DFT results

Compound	Symmetry	System	Method	Remark	Result	measured
Ta2CuSb3	P-4m2	-	SCAN+rVV10	-	N(E) within ~0.2 eV of EF 0.507 states/eV per atom	-
PtCuBi2O6	P2_1/c	at 300 K	r²SCAN	-	heat-carrier mean free path (median) 50 nm; median vg (heat carriers) 2.1 km/s; median relaxation time of heat-carrying phonons 21 ps	-
BaRh2Sb	R-3m	-	r²SCAN+rVV10	-	real part of the dielectric function at 633 nm -0.52; absorptive part ε2 of the complex permittivity for 633 nm light 13	-
InTlP2Se6	P-1	on the r2SCAN+rVV10 structure	evGW0	-	theoretical direct band gap 2.71 eV	-
CaCo2(PO4)2	P-1	-	r²SCAN+U	-	Co 3d orbital occupancy per atom 7.2; cobalt 3d band centre (filled states only, valence band top at zero) -2.45 eV; P 3p orbital occupancy per atom 1.0; phosphorus 3p band centre (filled states only, valence band top at zero) -5.63 eV; O 2p orbital occupancy per atom 5.1; oxygen 2p band centre (filled states only, valence band top at zero) -3.44 eV	-
Ba2MgSi2O7 (barium magnesium disilicate)	C2/c	magnesium vacancy	r²SCAN with HSE06 band edges	-	ZPL energy for electron capture by the -1 charge state 3.65 eV; relaxation energy for electron capture in charge state -1 1.30 eV; mean phonon energy Eph for capture of an electron by the -1 charge state 73 meV; Huang–Rhys factor S (lower bound, electron capture, q = -1) 17.8; classical barrier for nonradiative electron capture in the -1 charge state 1.06 eV; emission peak energy for radiative electron capture in charge state -1 2.35 eV	-
GaHf3C	Cmcm	boron interstitial defect	r²SCAN	-	interstitial boron binding energy -0.76 eV; relaxation volume Ω_rel of an interstitial boron atom 8.6 Å3; change in total cell magnetisation on addition of one boron atom 0.00 μ_B	-
ScYSi	I4/mmm	-	revTPSS	the magnetic order is undecided	net magnetization 0.12 Bohr magnetons per atom	-
tolbachite (copper(II) chloride)	C2/m	-	r²SCAN+rVV10	-	Cu-projected mean phonon frequency 156 cm⁻¹; Cl-projected mean phonon frequency 188 cm⁻¹	-
HInO2	P2_13	lead substituting for indium, 1 in 8	optB86b-vdW	doubtful: the moment doesn't fit the electron count, so bands are partly filled on this k-mesh	theoretical maximum gap around the Fermi energy 1.375 eV; theoretical gap between the highest occupied and lowest unoccupied levels 0.000 eV	HInO2 (Pmn21): optical gap 3.7 eV (at an unstated temperature, by diffuse reflectance, on a powder)
CaBaBO3F	P-6	-	r²SCAN+D3(BJ)-ATM	-	heat of formation -3.33 eV/atom	-
C11H18N2O2	P-1	-	r²SCAN+rVV10	-	C 2p orbital occupancy per atom 2.8; carbon 2p band centre (filled states only, valence band top at zero) -4.29 eV; H 1s orbital occupancy per atom 0.7; hydrogen 1s band centre (filled states only, valence band top at zero) -4.85 eV; O 2p orbital occupancy per atom 4.7; oxygen 2p band centre (filled states only, valence band top at zero) -2.84 eV	-
RbZnVCl6	C2	-	r²SCAN+U+rVV10	-	energy above the convex hull 34 meV per atom; volumetric mass density 2.78 g/cc	-
In4Pd5Sc	P4/mmm	-	r²SCAN	-	ratio of absorption cross-section to particle volume for a small sphere suspended in water at wavelengths of 400 to 700 nm 26 μm²/μm³; ratio of absorption cross-section to particle volume for a small sphere suspended in water at wavelengths of 700 to 1350 nm 6.2 μm²/μm³	-
SrSi7N10	Pc	-	r²SCAN+rVV10	-	mean atomic volume 11.7 Å^3/atom	-
IrNbS4	Pmn2_1	n-type conduction	r²SCAN with spin–orbit coupling	The undoped crystal's own electrons and holes change the coefficient by 10 μV/K or more up to 10¹⁸ per cm³ at 300 K, up to 10¹⁹ at 600 K and up to 10²⁰ at 900 K, and the second set's often at heavier doping and lower temperature too. Those values hang on the gap, and on giving electrons and holes the same relaxation time. r2SCAN usually makes a gap too narrow. HSE06 gives these bands a gap of 0.85 eV	Seebeck coefficient at 600 K and a carrier concentration of 1e+18 cm⁻³ -166 μV/K; Seebeck coefficient at 600 K and a carrier concentration of 1e+19 cm⁻³ -288 μV/K; Seebeck coefficient at 600 K and a carrier concentration of 1e+20 cm⁻³ -293 μV/K; Seebeck coefficient at 600 K and a carrier concentration of 1e+21 cm⁻³ -110 μV/K	-
K2CeI4Cl2	C2/m	-	r²SCAN+rVV10	-	hole effective mass along b 0.61 mₑ; hole mass 2° off the c-axis 0.95 mₑ; m* of holes at 2° from the normal to (100) 6.9 mₑ	-
Sb substituting for Si at the Si(111)/SiO2 interface (abrupt model)	-	1.95×10¹⁴ per cm²	r²SCAN	a nearly equal site gives another shift; energies inside the oxide are probably several eV too high; an idealized interface; this method failed its lab check	total energy with the impurity replacing Si in the interior of Si minus that with it at the main interface site 0.04 eV; energy at the substitutional site in the sixth Si atomic layer relative to the main interface site 0.03 eV; solute energy relative to the main interface site (Si site, third atomic layer on the Si side) 0.00 eV; solute energy relative to the main interface site (Si site, second atomic layer on the Si side) 0.04 eV; energy difference ΔE for Si-site substitution in the first Si atomic layer, measured from the main interface site 1.14 eV; interface O-site substitution energy relative to the main interface site 0.01 eV	-
Ba2YTaO6	Fm-3m	Pr on Y's site, in the growth that favours it most	r²SCAN with HSE06 band edges	further charges may be stable; The perfect crystal gains by a distortion that a defect or a carrier set off in another calculation, so it is probably unstable at 0 K, and these numbers are for the undistorted form	defect formation energy at mid-gap 0.24 eV	-
Al6NaRb2F21	C2	fluorine vacancy, site 4c at 0.14 0.72 0.12	DD-RSH-CAM	By its imaginary polar vibration the perfect crystal would distort at 0 K, and these numbers are for the undistorted form	(1+/0) charge transition level above the VBM 10.99 eV; (1+/0) charge transition level below the CBM 3.58 eV; (0/1-) charge transition level above the VBM 11.93 eV; (0/1-) charge transition level below the CBM 2.65 eV	-
Ba3ZnTiWO9	P3m1	-	HSE	-	mean atomic volume 13.3 Å^3/atom	-
Heusler Ni2MnSn	Fm-3m	-	PET-OMATPES (a learned potential that was trained on r²SCAN), at its own relaxed structure and not DFT's	-	mean atomic volume 13.7 Å^3/atom	volume 13.91 Å³/atom (diffraction)
HgGaAlTe4	I-4	-	r²SCAN+rVV10	-	heat of formation -0.40 eV/atom	-
LaSb3S6	P2_1/m	-	r²SCAN	-	mean atomic volume 26.6 Å^3/atom	-